Experimental results

composition	unit-cell volume (experimental) [Å³]
Cd2SnO4 (alloy, Fd-3m, 56 atoms per cell, powder XRD)	772.9